Task: estimate the r2SCAN result for Ni7B3 [P63mc].
Answer: width of the hyperbolic region 0.00 eV and average imaginary part of the interband relative permittivity (800–2500 nm) 48

Task: estimate the r²SCAN+rVV10 shifted to the HSE06 gap result for C20H34N4O8 [P-1].
Answer: refractive index (589 nm, 41° from c) 1.54, n(589 nm) at 33° from the b axis 1.73 and index of refraction at 589 nm along a principal axis tilted 27° from a 1.74

Q: What does r2SCAN give for Zr2Ba3S7 [I4/mmm]?
A: The V/N is 26.9 A^3/atom.
In experiments on Zr2Ba3S7 (I4/mmm), the volume is 26.55 Å³/atom (295 K, diffraction).

Task: estimate the r2SCAN result for monoclinic fergusonite-type holmium niobate.
Answer: conduction-band density-of-states effective mass 3.6 m_0, N_C (300 K) 1.7e+20 cm^-3, energy separation to the next conduction band 0.00 eV, m_h* 2.3 m_0, effective hole mass for density of states calculations 2.8 m_0 and effective density of states in the valence band at room temperature 1.2e+20 cm^-3

Q: What does r2SCAN give for Au6Pd2Cr [C2/m]?
A: The Cr 3d PDOS per atom integrated over occupied states is 4.9, the mean energy of the filled chromium 3d states measured from the Fermi level is -1.44 eV, the Pd 4d PDOS per atom integrated over occupied states is 9.5, the mean energy of the filled palladium 4d states measured from the Fermi level is -2.32 eV, the Au 5d PDOS per atom integrated over occupied states is 9.7 and the mean energy of the filled gold 5d states measured from the Fermi level is -4.32 eV.

Q: What does HSE06 give for Si vacancy in Cu2MgSiSe4 [Pmn21] (remark: further charges may be stable)?
A: The no-phonon line energy for hole trapping by the defect in charge state -2 is 1.18 eV, the reorganization energy for hole capture by the q = -2 defect is 0.17 eV, the average phonon energy for hole capture in charge state -2 is 21 meV, the lower limit on the Huang–Rhys factor for hole capture by a center of charge -2 is 7.9, the classical barrier for nonradiative hole capture in charge state -2 is 1.51 eV and the vertical emission energy for radiative hole capture by the -2 state is 1.01 eV.

Task: estimate the r²SCAN+rVV10 result for Pnma SrHfO3(001) on P-4m2 AlInP2(100) [zincblende (110)].
Answer: work per unit area to separate the interface into two free surfaces 1.90 J m-2, minimum interfacial distance 1.78 Å and interface dipole potential step ΔV -1.78 eV

Task: estimate the SG4 result for TlAlPAs [R3m].
Answer: lowest zone-centre optic mode frequency (negative when imaginary) 45.79 cm-1